Simulation summary

compound & space group & measured & functional & bulk modulus [GPa] \\
\hline
spinel Ti$_{2}$MgS$_{4}$ & - & - & DFT (r2SCAN) & 82 \\
Ti$_{2}$CaO$_{5}$ & Cmcm & - & DFT (r2SCAN) & 167 \\
Er4Ni3Si & Pmm2 & - & DFT (r2SCAN) & 87 \\
pyrochlore Y2Ti2O7 & Fd-3m & bulk modulus = 204 GPa (high-pressure X-ray diffraction) & r2SCAN+U & 203 \\